cubic Si(100) covered by cubic TiNiSn(100) by r2SCAN+rVV10 → work of separation 2.63 J/m², shortest distance across 2.28 Å, interface dipole -0.633 eV
olivine lithium iron(II) arsenate (space group Pnma) by r2SCAN+U → bulk modulus 90 GPa
Cr1 Na3 O4 (space group P21) by r2SCAN+U → mean Bader basin volume (Na) 9.2 Å³, mean Bader basin volume (Cr) 7.9 Å³, mean Bader basin volume (O) 20.2 Å³
La5 Mg6 Sr1 (space group Immm) by DFT-r2SCAN → field gradient Vzz (Sr) 0.43 ×10²¹ V/m², field gradient's asymmetry (Sr) 0.55, quadrupole coupling size (Sr) 3.20 MHz, highest NQR line (Sr) 0.519 MHz
ε-ZnO2H2(001) covered by tetragonal Ta5Si3(110) by r2SCAN+rVV10 (remark: this method failed a lab check: work of separation) → work of separation 2.37 J/m²
Au2 Nb1 Ta2 (space group I4/mmm), (001) surface by DFT-r2SCAN → adsorption energy of CO by r2SCAN -1.10 eV
Co2 Fe8 Pt1 (space group C2/m) by MACE-MPA-0 (machine-learned potential) → bulk modulus 207 GPa
Ac1 Cr2 O8 Y1 (space group F222) by r2SCAN+U → magnetisation 0.13 T
strontium hafnium oxide (space group Cmcm), (010) surface, Sr2O2 termination above O, from the bulk band edges by DFT-r2SCAN → surface ionization energy 4.42 eV
CaFe4Sb12 skutterudite, spin-paired calculation by WC → computed band gap 0.00 eV [lab value: CaFe4Sb12 (filled skutterudite, Im-3): band gap 0 eV (a metal, no gap)]
lithium bisulfate (space group P21/c) by r2SCAN+rVV10 → volume 10.8 Å³/atom
Ba3 Lu4 O9 (space group R32), electrons as charge carriers by HSE06 with spin–orbit coupling → Seebeck coefficient at 900 K (doping 1e+18 per cm³) -709 μV/K, Seebeck coefficient at 900 K (doping 1e+19 per cm³) -511 μV/K, Seebeck coefficient at 900 K (doping 1e+20 per cm³) -318 μV/K, Seebeck coefficient at 900 K (doping 1e+21 per cm³) -144 μV/K
SrCa3Pt6Cu2 (space group R3m) by DFT-PBEsol → formation energy -0.77 eV/atom
divanadium pentoxide (space group Pnma) by r2SCAN+rVV10 → computed least direct gap 3.09 eV [lab value: V2O5 (Pmmn): smallest direct gap 2.3 eV (powder, diffuse reflectance)]
Li1 Rb1 S1 (space group P4/nmm) by DFT-r2SCAN → magnetic moment 0.00 μB/atom
Al16 Co7 Zr6 (space group Fm-3m) by DFT-r2SCAN → site moments (Zr) 0.28 μB